r2SCAN gives CeReB4 [Pbam] an energy above the ground-state hull of 0.0 meV/atom, a crystal binding energy relative to isolated atoms of 6.66 eV atom⁻¹, a density of states at the Fermi level of 0.32 per eV per atom, an unenhanced Sommerfeld coefficient γ of 4.56 mJ/(mol K²), a ρ_calc of 9.58 g/cm³ and a ΔE_f with SOC of -0.603 eV atom⁻¹. PBEsol+DMFT predicts that TaTcIrAl [F-43m] has an electronic specific heat coefficient of 0.412 mJ/(mol K²). r2SCAN predicts that CsSbO2 [C2/c] has a frequency of the lowest Γ-point optical mode (negative values denote imaginary frequencies) of 48.65 cm^-1, an average linear thermal expansion coefficient at 300 K of 28.43 ppm/K, a mode-averaged Grüneisen parameter at T = 300 K of 1.167, a molar heat capacity at constant pressure and 300 K of 87.32 J/(mol K) and a standard entropy at 298.15 K of 131.80 J/(mol K). PBEsol+DMFT gives V2Sn [I4/mmm] an electronic specific heat coefficient of 6.957 mJ/(mol K²). r²SCAN+rVV10 gives Na3Cr2ZrTe6 [C2/m] an energy above the ground-state hull of 36 meV/atom, a crystal binding energy relative to isolated atoms of 3.50 eV atom⁻¹, a density of states at the Fermi level of 0.45 per eV per atom, an unenhanced Sommerfeld coefficient γ of 12.7 mJ/(mol K²), a ρ_calc of 5.25 g/cm³ and a ΔE_f with SOC of -0.839 eV atom⁻¹. r2SCAN gives amorphous Ta62Nb23B8Pd7 (remark: a learned potential made the glass) a density of states at the Fermi level of 0.78 per eV per atom and a Sommerfeld parameter γ without mass enhancement of 2.2 ×10⁻⁴ k_B/K per atom. r2SCAN gives Ca2AgAu3 [Cm] an energy above the ground-state hull of 15 meV/atom, a crystal binding energy relative to isolated atoms of 3.55 eV atom⁻¹, a density of states at the Fermi level of 0.30 per eV per atom, an unenhanced Sommerfeld coefficient γ of 4.20 mJ/(mol K²), a ρ_calc of 9.60 g/cm³ and a ΔE_f with SOC of -0.663 eV atom⁻¹. r2SCAN predicts that Y2Co2Ni15 [R-3m] has an energy above the ground-state hull of 29 meV/atom, a crystal binding energy relative to isolated atoms of 4.77 eV atom⁻¹, a density of states at the Fermi level of 0.99 per eV per atom, an unenhanced Sommerfeld coefficient γ of 44.5 mJ/(mol K²) and a ρ_calc of 8.36 g/cm³. r²SCAN+rVV10, harmonic gives CaP2O6N2H6 [P-3] an upper-to-lower edge frequency ratio of the lowest phonon band gap (r2SCAN, 1 if no gap) of 1.17, a r2SCAN zero-point vibrational energy of 177.4 meV/atom and a DFT (r2SCAN) vibrational entropy at T = 298 K of 202 J/(mol K). Experiment gives YOF (R-3m) a volume of 13.10 Å³/atom (diffraction). Experiment gives YOF (phase not stated) a density of 5.18 g/cm³. r2SCAN gives tetragonal YOF [P4/nmm] a 300 K volume of 13.55 A^3/atom, a crystal density (300 K) of 5.06 g/cm³, a static-lattice bulk modulus of 136 GPa, a bulk modulus B at 0 K of 132 GPa, a bulk modulus B at 300 K of 128 GPa and a constant-pressure heat capacity at 300 K of 63.6 J/(mol K). r²SCAN, harmonic, at constant volume gives Ti2ZnGe3 [Amm2] a lattice specific heat at 298 K in the harmonic approximation (r2SCAN) of 139.8 J/(mol K). r2SCAN gives YSc5Mg6 [Immm] an energy above the ground-state hull of 13 meV/atom, a crystal binding energy relative to isolated atoms of 2.92 eV atom⁻¹, a density of states at the Fermi level of 1.16 per eV per atom, an unenhanced Sommerfeld coefficient γ of 32.8 mJ/(mol K²) and a ρ_calc of 2.64 g/cm³. r2SCAN predicts that Sr2RhIr3 [R-3m] has an energy above the ground-state hull of 30 meV/atom, a crystal binding energy relative to isolated atoms of 5.39 eV atom⁻¹, a density of states at the Fermi level of 0.73 per eV per atom, an unenhanced Sommerfeld coefficient γ of 10.32 mJ/(mol K²), a ρ_calc of 12.45 g/cm³ and a ΔE_f with SOC of -0.328 eV atom⁻¹. r2SCAN predicts that KCuO [I4/mmm] has a vib. entropy (50 K) of 10.2 J/(mol K), a vib. entropy (100 K) of 32.1 J/(mol K), a vib. entropy (200 K) of 66.6 J/(mol K), a vib. entropy (298 K) of 90.9 J/(mol K), a vib. entropy (600 K) of 139.2 J/(mol K) and a vib. entropy (1000 K) of 176.4 J/(mol K). r2SCAN predicts that NiRh4Ir2Pt2 [C2/m] has an energy above the ground-state hull of 57 meV/atom, a crystal binding energy relative to isolated atoms of 5.78 eV atom⁻¹, a density of states at the Fermi level of 1.14 per eV per atom, an unenhanced Sommerfeld coefficient γ of 24.21 mJ/(mol K²), a ρ_calc of 16.53 g/cm³ and a ΔE_f with SOC of -0.010 eV atom⁻¹. r2SCAN predicts that BaS4O13 [C2/c] has a heat capacity at constant volume (50 K) of 81 J/(mol K), a heat capacity at constant volume (100 K) of 146 J/(mol K), a heat capacity at constant volume (200 K) of 230 J/(mol K), a heat capacity at constant volume (298 K) of 288 J/(mol K), a heat capacity at constant volume (600 K) of 378 J/(mol K) and a heat capacity at constant volume (1000 K) of 418 J/(mol K). r2SCAN gives hexagonal Pd2Ge a vib. entropy (50 K) of 15.6 J/(mol K), a vib. entropy (100 K) of 44.1 J/(mol K), a vib. entropy (200 K) of 87.0 J/(mol K), a vib. entropy (298 K) of 114.9 J/(mol K), a vib. entropy (600 K) of 166.2 J/(mol K) and a vib. entropy (1000 K) of 204.0 J/(mol K). r²SCAN+rVV10, harmonic gives MgBe4Se4S [R3m] (element: Mg) an upper-to-lower edge frequency ratio of the lowest phonon band gap (r2SCAN, 1 if no gap) of 1.04, a r2SCAN zero-point vibrational energy of 57.4 meV/atom, a DFT (r2SCAN) vibrational entropy at T = 298 K of 223 J/(mol K), a magnesium phonon band centre ω_av (r2SCAN) of 290 cm^-1, an average Mg force constant (r2SCAN+vdW) of 144 N/m and a one-dimensional root-mean-square displacement of magnesium at 0 K from r2SCAN of 0.0574 angstrom. r2SCAN gives Sr2Mg16Ag [R3m] an energy above the ground-state hull of 26 meV/atom, a crystal binding energy relative to isolated atoms of 1.83 eV atom⁻¹, a density of states at the Fermi level of 0.47 per eV per atom, an unenhanced Sommerfeld coefficient γ of 20.9 mJ/(mol K²) and a ρ_calc of 2.33 g/cm³. r2SCAN predicts that Ru2Ge [Pnma] has an energy above the ground-state hull of 98 meV/atom, a crystal binding energy relative to isolated atoms of 5.57 eV atom⁻¹, a density of states at the Fermi level of 0.79 per eV per atom, an unenhanced Sommerfeld coefficient γ of 5.58 mJ/(mol K²) and a ρ_calc of 11.06 g/cm³. r2SCAN gives Y2MgGa [P4/mmm] an energy above the ground-state hull of 57 meV/atom, a crystal binding energy relative to isolated atoms of 3.60 eV atom⁻¹, a density of states at the Fermi level of 0.50 per eV per atom, an unenhanced Sommerfeld coefficient γ of 4.72 mJ/(mol K²) and a ρ_calc of 4.53 g/cm³. PBEsol+DMFT gives the (1 0 0) facet of SmCoSb2 [P4/nmm] (4.3 Å thick film) an electronic specific heat coefficient of 8.236 mJ/(mol K²). r2SCAN predicts that NaErS2 [R-3m] has a vib. entropy (50 K) of 11.6 J/(mol K), a vib. entropy (100 K) of 40.0 J/(mol K), a vib. entropy (200 K) of 90.8 J/(mol K), a vib. entropy (298 K) of 126.8 J/(mol K), a vib. entropy (600 K) of 193.6 J/(mol K) and a vib. entropy (1000 K) of 244.0 J/(mol K). r2SCAN gives Sc2Mg2Ir4B [I4/mmm] an energy above the ground-state hull of 76 meV/atom, a crystal binding energy relative to isolated atoms of 5.87 eV atom⁻¹, a density of states at the Fermi level of 0.24 per eV per atom, an unenhanced Sommerfeld coefficient γ of 4.95 mJ/(mol K²), a ρ_calc of 11.17 g/cm³ and a ΔE_f with SOC of -0.721 eV atom⁻¹. r²SCAN, harmonic, at constant volume predicts that Mn2CoB2 [P4/mbm] has a lattice specific heat at 298 K in the harmonic approximation (r2SCAN) of 95.5 J/(mol K). r2SCAN gives CuV4S8 [F-43m] an energy above the ground-state hull of 6 meV/atom, a crystal binding energy relative to isolated atoms of 4.58 eV atom⁻¹, a density of states at the Fermi level of 0.67 per eV per atom, an unenhanced Sommerfeld coefficient γ of 20.5 mJ/(mol K²) and a ρ_calc of 3.84 g/cm³. r2SCAN gives Ga3NPAs [Imm2] a frequency of the lowest Γ-point optical mode (negative values denote imaginary frequencies) of 81.84 cm^-1, an average linear thermal expansion coefficient at 300 K of 5.978 ppm/K, a mode-averaged Grüneisen parameter at T = 300 K of 0.901, a molar heat capacity at constant pressure and 300 K of 130.02 J/(mol K) and a standard entropy at 298.15 K of 155.52 J/(mol K). PBEsol+DMFT gives Y2PdAl [Amm2] an electronic specific heat coefficient of 9.176 mJ/(mol K²). r2SCAN gives MnPd5S [P4/mmm] an energy above the ground-state hull of 0.0 meV/atom, a crystal binding energy relative to isolated atoms of 4.17 eV atom⁻¹, a density of states at the Fermi level of 0.39 per eV per atom, an unenhanced Sommerfeld coefficient γ of 6.37 mJ/(mol K²) and a ρ_calc of 9.68 g/cm³. r2SCAN predicts that ordered SnAs0.2P0.8 [Immm] has an energy above the ground-state hull of 52 meV/atom, a crystal binding energy relative to isolated atoms of 3.28 eV atom⁻¹, a density of states at the Fermi level of 0.30 per eV per atom, an unenhanced Sommerfeld coefficient γ of 1.44 mJ/(mol K²), a ρ_calc of 6.02 g/cm³ and a ΔE_f with SOC of 0.001 eV atom⁻¹. r2SCAN gives Sc3Ru3Ge2As [P-62m] an energy above the ground-state hull of 76 meV/atom, a crystal binding energy relative to isolated atoms of 5.50 eV atom⁻¹, a density of states at the Fermi level of 0.42 per eV per atom, an unenhanced Sommerfeld coefficient γ of 8.91 mJ/(mol K²) and a ρ_calc of 7.50 g/cm³. r2SCAN predicts that Sc4Ta2Ga3C3 [C2/c] has an energy above the ground-state hull of 25 meV/atom, a crystal binding energy relative to isolated atoms of 6.01 eV atom⁻¹, a density of states at the Fermi level of 0.35 per eV per atom, an unenhanced Sommerfeld coefficient γ of 9.8 mJ/(mol K²), a ρ_calc of 6.87 g/cm³ and a ΔE_f with SOC of -0.731 eV atom⁻¹.